Simulation summary

* Pd2Pt3Cu2 (space group C2/m): r2SCAN meta-GGA reflectance (450 nm) 63 %, reflectance (550 nm) 68 %, reflectance (633 nm) 70 %, reflectance (650 nm) 70 %
* Aea2 Si2CN4(100) on P42/mnm MnF2(110): r2SCAN+rVV10 with HSE06 band edges valence offset (film less substrate) -1.04 eV, conduction offset (film less substrate) -0.08 eV
* BiAmO2Cl2 (space group P4mm): r2SCAN meta-GGA volume 18.5 Å³ per atom
* calcium metavanadate (space group C2/m): MS2 lattice constant a 10.333 Å, lattice constant b 3.636 Å, lattice constant c 7.165 Å, cell angle β 102.60 degrees; vs experimental value: a = 10.049, b = 3.671, c = 7.033 Å (powder XRD, on the paper's own axes)